Computed values

We ran GGA-PBEsol on hexagonal Gd2O3 (P-3m1) (+0.8% biaxial strain in the (11-20) plane) and found that its lattice parameter along the a axis is 3.721 Å, its c-axis lattice parameter is 5.881 Å, its calculated density is 8.607 g/cc, its mean distance to the closest neighbouring atom is 2.299 Å, its minimum first-shell distance around Gd is 2.230 Å and its distance from Gd to its farthest first-shell neighbor is 2.614 Å. In the lab, unstrained Gd2O3 (phase not stated) shows a density of 7.407 g/cm³ (powder, 288 K, printed as relative density).
When dinickel boride (Ni$_2$B) (I4/mcm) is calculated with vdW-DF3-opt2, the lattice parameter along the a axis is 4.947 Å and the c-axis lattice parameter is 4.248 Å. Measurements on it find a = 4.99 Å.
When Pd3Si4 (R-3m) (+1.2% biaxial strain in the (0001) plane) is calculated with r²SCAN, the lattice parameter along the a axis is 3.844 Å, the c-axis lattice parameter is 26.21 Å, the calculated density is 6.408 g/cc, the mean distance to the closest neighbouring atom is 2.485 Å, the minimum first-shell distance around Si is 2.434 Å and the distance from Si to its farthest first-shell neighbor is 2.626 Å.
When α-quartz-type GaAsO4 (P3121) is calculated with optB88-vdW, the lattice parameter along the a axis is 4.983 Å and the c-axis lattice parameter is 11.532 Å. Measurements on it find a = 4.993, c = 11.366 Å (293 K, diffraction).
When alpha-titanium is calculated with rev-vdW-DF2, the lattice parameter along the a axis is 2.913 Å and the c-axis lattice parameter is 4.612 Å. Experiment gives Ti (P63/mmc) a = 2.95, c = 4.68 Å (hcp (α), 293 K, X-ray diffraction).
When Mg3Mn3Se4Te2 (P3m1) (+3% biaxial strain in the (0001) plane) is calculated with HSE (remark: not the ground state), the lattice parameter along the a axis is 4.446 Å, the c-axis lattice parameter is 20.68 Å, the calculated density is 3.794 g/cc, the mean distance to the closest neighbouring atom is 2.617 Å, the minimum first-shell distance around Se is 2.563 Å and the distance from Se to its farthest first-shell neighbor is 2.663 Å.
We ran r²SCAN on Hf$_2$V$_3$Rh (R$\bar{3}$m) and found that its lattice parameter along the a axis is 5.132 Å, its c-axis lattice parameter is 12.71 Å, its calculated density is 10.52 g/cc and its mean distance to the closest neighbouring atom is 2.717 Å.
We ran HSE06+D3 on trigonal selenium and found that its lattice parameter along the a axis is 4.568 Å, its c-axis lattice parameter is 4.899 Å, its calculated density is 4.442 g/cc, its mean distance to the closest neighbouring atom is 2.349 Å, its minimum first-shell distance around Se is 2.349 Å and its distance from Se to its farthest first-shell neighbor is 2.349 Å. Measurements on it find a = 4.3, c = 4.89 Å (diffraction) and a density of 4.8 g/cm³ (grey, 298 K).
We ran r²SCAN on Nb$_3$Rh (Pm$\bar{3}$n) and found that its lattice parameter along the a axis is 5.148 Å, its calculated density is 9.291 g/cc and its mean distance to the closest neighbouring atom is 2.650 Å. Measurements on Nb3Rh (Pm-3n) find a = 5.115 Å (A15, quenched from 1000 C, X-ray diffraction).
When Fe$_7$C$_3$ (Pnma) is calculated with optB86b-vdW, the lattice parameter along the a axis is 4.485 Å, the lattice parameter b is 6.806 Å and the c-axis lattice parameter is 11.646 Å. As measured, Fe7C3 (Pnma) has a = 4.537, b = 6.892, c = 11.913 Å (diffraction, on the paper's own axes).
When CsBi$_3$Se$_5$ (Pnma) is calculated with LAK, the lattice parameter along the a axis is 23.064 Å, the lattice parameter b is 4.271 Å and the c-axis lattice parameter is 12.791 Å. When it is measured, a = 22.74, b = 4.171, c = 12.472 Å (293 K, diffraction, on the paper's own axes).
We ran rVV10 on Ba$_6$BiB$_3$S$_{12}$ (P2$_1$/c) and found that its lattice parameter along the a axis is 12.983 Å, its lattice parameter b is 21.255 Å, its c-axis lattice parameter is 8.435 Å and its unit-cell angle β is 101.63 deg.
When magnesium aluminate (MgAl$_2$O$_4$) (I4$_1$/amd) is calculated with HSE, the lattice parameter along the a axis is 5.713 Å and the c-axis lattice parameter is 8.077 Å.
We ran r²SCAN on a copper dopant on a gold site ($\mathrm{Cu_{Au}}$) in NiAu$_2$In (P4/mmm) (1-in-16 replacement) and found that its lattice parameter along the a axis is 4.013 Å, its c-axis lattice parameter is 4.036 Å, its average distance from the dopant site to its 12 nearest neighbors is 2.787 Å and its volume change per atom is -1.117 %.
We ran r²SCAN on Ga$_2$Al$_3$P$_5$ (Cm) (uniaxial strain ε = -1.5% along [100]) and found that its lattice parameter along the a axis is 12.62 Å, its lattice parameter b is 3.873 Å, its c-axis lattice parameter is 9.450 Å, its calculated density is 3.084 g/cc, its mean distance to the closest neighbouring atom is 2.348 Å and its minimum first-shell distance around Al is 2.347 Å.
We ran r²SCAN on In$_2$AlBAs$_4$ (Amm2) and found that its lattice parameter along the a axis is 3.990 Å, its lattice parameter b is 7.974 Å, its c-axis lattice parameter is 11.57 Å, its calculated density is 5.118 g/cc, its mean distance to the closest neighbouring atom is 2.332 Å and its minimum first-shell distance around B is 2.149 Å.
We ran r²SCAN on germanium carbide (GeC) (R3m) and found that its lattice parameter along the a axis is 3.227 Å, its c-axis lattice parameter is 63.37 Å, its calculated density is 5.902 g/cc, its mean distance to the closest neighbouring atom is 1.977 Å and its shortest distance between germanium and a neighbouring atom is 1.976 Å.
We ran r2SCAN+D3(BJ) on InAlSe2Te (Cm) (-0.8% biaxial strain in the (001) plane) and found that its lattice parameter along the a axis is 6.865 Å, its lattice parameter b is 3.828 Å, its c-axis lattice parameter is 9.787 Å, its calculated density is 5.518 g/cc, its mean distance to the closest neighbouring atom is 2.598 Å and its minimum first-shell distance around Te is 2.798 Å.
We ran HSE06+D3 on C12H14N4O2 (P21/c) (at 3 GPa) and found that its lattice parameter along the a axis is 7.996 Å, its lattice parameter b is 7.938 Å, its c-axis lattice parameter is 8.960 Å, its calculated density is 1.665 g/cc, its mean distance to the closest neighbouring atom is 1.148 Å and its minimum first-shell distance around C is 1.076 Å. Experimentally, C12H14N4O2 (P21/c) has a = 8.165, b = 8.7 Å (288 K, X-ray diffraction, on the paper's own axes).
When CaTiPb$_2$O$_6$ (P4mm) is calculated with r²SCAN, the lattice parameter along the a axis is 3.905 Å, the c-axis lattice parameter is 9.251 Å, the calculated density is 7.044 g/cc, the mean distance to the closest neighbouring atom is 2.071 Å, the minimum first-shell distance around Ti is 1.733 Å and the distance from Ti to its farthest first-shell neighbor is 1.733 Å.
We ran HSE on chalcopyrite silver aluminum selenide (+0.5% isotropic strain within the (001) plane) and found that its lattice parameter along the a axis is 6.037 Å, its c-axis lattice parameter is 10.89 Å, its calculated density is 4.900 g/cc, its mean distance to the closest neighbouring atom is 2.468 Å, its minimum first-shell distance around Ag is 2.679 Å and its distance from Ag to its farthest first-shell neighbor is 2.679 Å. As measured, unstrained AgAlSe2 (chalcopyrite, I-42d) has a = 5.968, c = 10.77 Å (298 K) and a density of 5.07 g/cm³ (X-ray).
When Ni2TiAl (Fm-3m) is calculated with r2SCAN-L, the lattice parameter along the a axis is 5.866 Å. Experiment gives it a = 5.86 Å (L2_1).
When Zr$_5$Si$_4$ (R$\bar{3}$m) (+1.5% isotropic strain within the (0001) plane) is calculated with r²SCAN, the lattice parameter along the a axis is 4.021 Å, the c-axis lattice parameter is 39.45 Å, the calculated density is 5.127 g/cc, the mean distance to the closest neighbouring atom is 2.669 Å, the minimum first-shell distance around Si is 2.613 Å and the distance from Si to its farthest first-shell neighbor is 2.771 Å. Experimentally, unstrained Zr5Si4 (P41212) has a density of 5.682 g/cm³ (X-ray).
We ran r²SCAN on Ba3Nb4O12 (Im-3m) and found that its lattice parameter along the a axis is 8.104 Å.